NiCoGeO4 (Imma) by r²SCAN+U and HSE06 => maximum polar LO phonon wavenumber 770 cm^-1
mullite-type Ga4Bi2O9 by DFT (r2SCAN) => single-crystal elastic constant C33 222 GPa, single-crystal elastic constant C44 68.3 GPa, single-crystal elastic constant C66 77.3 GPa
SnPb5Br12 (C2/m) by r²SCAN+rVV10 (remark: has imaginary modes) => largest imaginary phonon frequency -31 cm^-1, high-frequency edge of the phonon DOS 153 cm^-1, ωLO,max at Γ 153 cm^-1
cadmium telluride (CdTe) (P6422), Te vacancy defect (v_Te), growth conditions most conducive to defect formation by r²SCAN+rVV10 with HSE06 band edges (remark: further charges may be stable) => midgap formation energy 0.87 eV
La4As3F (Cmmm) by r²SCAN+rVV10 => unscreened plasma frequency 3.10 eV, rms electron group velocity at EF 4.83 ×10⁵ m/s, ρλ 26.4 ×10⁻¹⁶ Ω m², lowest Drude plasma frequency 2.95 eV, ħω_p (max) 3.25 eV, product of bulk resistivity and mean free path (ρ0λ) along the optimal axis 24.7 ×10⁻¹⁶ Ω m²
CuAuBa2 (R3m) by SevenNet-0 (machine-learned potential) => arithmetic mean of the Voigt and Reuss shear moduli 8.71 GPa, Hill Young's modulus EH 23.52 GPa, single-crystal elastic constant C11 38.99 GPa, single-crystal elastic constant C12 25.44 GPa, single-crystal elastic constant C13 16.53 GPa, single-crystal elastic constant C33 42.14 GPa
hexagonal diamond silicon (P63/mmc), (0001)-plane biaxial strain: -0.75% by PET-OMat-S (machine-learned potential) => V/N 20.2 A^3/atom; vs experiment: unstrained Si (Fd-3m): volume = 20.02 Å³/atom (diffraction)
CdLaKO3 (P21/m) by DFT (r2SCAN) => E_hull 54 meV atom⁻¹, cohesive energy Ec 4.67 eV/atom, crystal density 5.83 g/cc
C5H8N2O2 (Pnma) by r²SCAN+rVV10 => computed direct band gap 2.95 eV
ZrPd3Ge2 (Pmc21) by DFT (r2SCAN) => intensity reflection coefficient at 450 nm 48 %, intensity reflection coefficient at 550 nm 47 %, intensity reflection coefficient at 633 nm 47 %, intensity reflection coefficient at 650 nm 48 %
Pt5PbSi (P4/mmm) by DFT (r2SCAN) => plasma energy ħω_p along a 2.7 eV, plasma energy along the c axis 3.3 eV
Pd2Lu2O7 (Fd-3m) by DFT (r2SCAN) => computed band gap 1.45 eV
InAgPdZr (F-43m) by DFT (r2SCAN) (remark: metallic, and in good metals electrons carry most of the heat) => Pugh's ductility index (B/G) 4.23, speed of longitudinal sound waves 4.32 km/s, transverse sound velocity 1.83 km/s, Debye sound velocity vD 2.07 km/s, characteristic Debye temperature Θ 233 K, glass limit of κ_lat 0.64 W/(m·K)
high-pressure clinoenstatite (MgSiO3) (C2/c), H substituting for O (4-fold site), 1 in 24 by DFT-PBEsol => computed width of the largest electronic gap close to EF 3.431 eV, computed energy of the lowest unoccupied state relative to the highest occupied state 0.879 eV; vs experiment: undoped MgSiO3 (enstatite, Pbca): band gap = 8.8 eV (300 K, normal-incidence specular reflectance)
NpBi3Tl3Se8 (R-3m) by r²SCAN+rVV10 => E(VB) − E(VB−1) in the spin channel of the valence-band maximum 0.06 eV
Sn(100)–MgWO4(010) interface by r²SCAN+rVV10 (remark: this method failed a lab check: a work of adhesion's change between two substrates) => work of separation 0.38 J/m^2, Wad (capped at 2γ_metal) 0.38 J/m^2, Young contact angle θY 111 °